Computed values

With r²SCAN+rVV10, we obtain for orthorhombic GaNOSn [Pca2₁] (at 300 K) a wavenumber below which vibrational modes carry 50% of the heat current of 43 cm^-1 and a wavenumber below which vibrational modes carry 90% of the heat current of 115 cm^-1.
Calculations on triclinic Rb₂Cu(H₂P₂O₇)₂·2H₂O [P1̄] with r²SCAN+U yield a number of electrons in occupied 4p states per Rb atom of 6.0, a DOS-weighted average of E − E_VBM over occupied Rb 4p states of -8.40 eV, a number of electrons in occupied 3d states per Cu atom of 9.1, a DOS-weighted average of E − E_VBM over occupied Cu 3d states of -2.86 eV, a number of electrons in occupied 1s states per H atom of 0.4 and a DOS-weighted average of E − E_VBM over occupied H 1s states of -7.16 eV.
With DFT (r2SCAN), we obtain for tetragonal CoOsSn₄ [I422] an E_f of 0.11 eV/atom.
Calculations on tetragonal copper gallium sulfide (101) with a cubic zinc selenide (110) overlayer with r²SCAN+rVV10 yield an interface separation energy of 0.62 J/m², a d_min (film–substrate) of 2.32 Å and an interface dipole (ID) of -0.04 eV.
With DFT (r2SCAN), we obtain for Ti2BN [Cmcm] a bulk modulus B0 of 241 GPa.
When FeS2 (Pa-3) is measured, the volume is 13.24 Å³/atom (diffraction). With vdW-DF2, we obtain for pyrite FeS₂ an average volume per atom of 14.8 Å³ per atom.
Calculations on monoclinic PdS₃Si [C2/m] with hybrid DFT (HSE06) yield a calculated minimum direct band gap of 2.632 eV.
With r²SCAN+U, we obtain for Ag2Ni2TeO6 [C2/m] (remark: elastically unstable) a C11 of 216 GPa, a C12 of 95.5 GPa, a C13 of 47.5 GPa, a C22 of 246 GPa, a C23 of 85.4 GPa and a C33 of 170 GPa.
Calculations on hexagonal BCoV [P6̄2m] with r²SCAN with spin–orbit coupling yield a μ₀M_spin of 0.66 T.
With DFT (r2SCAN), we obtain for monoclinic CNNb₂Ti₂ [Pm] (on the lattice of Hf2Ti2CN) an avg. NN distance rNN of 2.154 Å and a mean bond length between the Nb site and its 3 nearest neighbours of 2.224 Å.
Calculations on rhombohedral B₂NiO₆Ru [R3̄] with r²SCAN+U yield a largest site-resolved magnetic moment of 1.70 μB, a saturation magnetic polarisation Js of 0.00 T and a FM stabilisation energy against the most favourable competing order of -28 meV per magnetic atom.
With DFT (r2SCAN), we obtain for hexagonal Au₂Mg₃PtY₃ [P6̄2m] a hyperbolic bandwidth of 0.00 eV and an avg. Im ε_inter for λ from 800 to 2500 nm of 37.
In experiments on Al4CO4 (orthorhombic), the refractive index is 2.01 (at 589 nm, greatest principal value). With DFT (r2SCAN), we obtain for orthorhombic Al₄CO₄ [Cmc2₁] an average high-frequency dielectric constant of 3.143 and a polarization-averaged long-wavelength refractive index of 1.773.
With r²SCAN+rVV10, we obtain for trigonal AuBiTe [P3m1] a ħω_p (intraband, unscreened) of 5.34 eV, a first (lowest) plasmon energy of 11.11 eV, a −ε′/ε″ (633 nm) of 1.3, a solar absorptance of an opaque sample of 20 %, a luminous transmittance of a 10 nm thick film of 15 % and a hyperbolic bandwidth of 0.00 eV.
Calculations on holes in monoclinic BBiS₄Sr [C2/m] with HSE06 with spin–orbit coupling yield a thermoelectric power at 300 K and a carrier density of 1e+18 cm⁻³ of 484 uV/K, a thermoelectric power at 300 K and a carrier density of 1e+19 cm⁻³ of 289 uV/K, a thermoelectric power at 300 K and a carrier density of 1e+20 cm⁻³ of 121 uV/K and a thermoelectric power at 300 K and a carrier density of 1e+21 cm⁻³ of 39 uV/K.
With r²SCAN+rVV10 with HSE06 band edges, we obtain for monoclinic ditellurium pentoxide (001) deposited on tetragonal magnesium fluoride (101) a valence band discontinuity ΔEv (positive if higher in Te₂O₅) of 2.39 eV and a conduction band discontinuity ΔEc (positive if higher in Te₂O₅) of -3.91 eV.
Calculations on monoclinic F₈MgY₂ [C2/m] with DFT (r2SCAN) yield an average Bader charge of Y of 2.42 e, an average Bader charge of Mg of 1.80 e and an average Bader charge of F of -0.83 e.
Calculations on hexagonal boron nitride (0001) with a cubic aluminum antimonide (110) overlayer with r²SCAN+rVV10 yield an interface separation energy of 0.21 J/m², a d_min (film–substrate) of 3.65 Å and an interface dipole (ID) of 0.20 eV.
Calculations on half-Heusler AuMnSb with DFT (PBEsol) yield a net magnetization of 1.52 Bohr magnetons per atom.
Calculations on PbSnSe2 [P21/c] with r²SCAN+rVV10 yield an E_f of -0.56 eV/atom.
Calculations on P4/nmm AcOBr(001) on F-43m InP(100) with r²SCAN+rVV10 yield an interface separation energy of 0.437 J/m², a d_min (film–substrate) of 3.03 Å and an interface dipole (ID) of -0.0375 eV.
With MACE-MPA-0 (machine-learned potential), we obtain for PdPtFe6 [P-6m2] an E_f of 0.01 eV/atom.
Calculations on cubic AgCeCl₆Fr₂ [Fm3̄m] with hybrid DFT (HSE06) yield a calculated energy gap of 4.71 eV.
Calculations on Tl2TiI5Br [I4mm] with r²SCAN+rVV10 yield an average volume per atom of 36.4 Å³ per atom.
Calculations on monoclinic Nb₂O₁₃Se₄ [Pc] with r²SCAN+rVV10 yield a net magnetization of 0.00 Bohr magnetons per atom.
With r²SCAN+rVV10, we obtain for Ba2SrGa2As4 [C2/m] (at 300 K) a 3rd-order/2nd-order force ratio in percent for thermal displacements with classical statistics of 21, a % of heat-carrying phonon scattering from 4ph processes of 6 and a percentage of lattice thermal conductivity from wave-like tunnelling of 6.
Calculations on orthorhombic Ba₃FeO₇Sb [Cmcm] (double counting: following, bands: pbesol, kelvin: 600) with PBEsol+DMFT at 600 K yield a relative DMFT spectral weight of the magnetic ions at the poorer gap edge (taken as 0 for no gap or a gap set by a wide band) of 23 %.
Calculations on cubic Al₂In₆O [Fm3̄m] (on the lattice of Sc6Al2O) with DFT (PBEsol) yield a min. optical phonon freq. at Γ (imag. as negative) of -50.71 cm^-1.
Calculations on the (001) surface of Ni7PtSi8 [P-1] (ending in Ni3PtSi4 over Ni4Si4) with DFT (r2SCAN) yield a direction-averaged surface stress (tensile positive) of 0.2 N/m.
With DFT (PBEsol), we obtain for orthorhombic La₃O₇Ta [C222₁] an a-axis lattice constant of 7.667 Å, a lattice constant b of 10.98 Å, a unit-cell edge length c of 7.779 Å, a crystal density of 7.195 g/cm3 and an avg. NN distance rNN of 2.151 Å.
Calculations on rhombohedral HPaTe₂ [R3m] with hybrid DFT (HSE06) yield a calculated energy gap of 1.50 eV.
With DFT (r2SCAN), we obtain for the interface between silver and aluminum nitride (101̄0) an interfacial energy σ of 2.08 J/m².